First-principles data

[r2SCAN meta-GGA] hexagonal ScZr2C in P63/mmc: volume = 19 Å³/atom
[r2SCAN meta-GGA] hexagonal AlCu in P63/mmc: volume = 13 Å³/atom; vs observed: AlCu (C2/m): volume 14.03 Å³/atom (diffraction)
[r2SCAN meta-GGA] cubic ScIn2GaBr6 in Fm-3m: volume = 34 Å³/atom
[r2SCAN+rVV10] norsethite BaMg(CO3)2 in R-3c: volume = 12 Å³/atom; vs observed: BaMg(CO3)2 (R32): volume 12.21 Å³/atom (diffraction)
[DFT (PBEsol)] CsCl-type CoAl, +1.6% biaxial strain parallel to (001): volume = 11 Å³/atom
[DFT (PBE)] cubic RhZn in Pm-3m: volume = 14 Å³/atom
[r2SCAN meta-GGA] orthorhombic IrPt4Al2Si in Pbam: volume = 14 Å³/atom
[r2SCAN meta-GGA] LiNbS2 in R3m: volume = 16 Å³/atom; vs observed: LiNbS2 (P63/mmc): volume 15.49 Å³/atom (diffraction)
[PET-OMAD-S (machine-learned potential)] rhombohedral InAlN2 in R3m, +1.6% biaxial strain parallel to (0001): volume = 13 Å³/atom
[r2SCAN+rVV10] tetragonal LaTiGe in P4/nmm: volume = 23 Å³/atom
[r2SCAN meta-GGA] hexagonal RbAu5 in P6/mmm: volume = 22 Å³/atom; vs observed: volume 21.30 Å³/atom (diffraction)
[DFT (PBEsol)] cubic B4As3N in P-43m: volume = 11 Å³/atom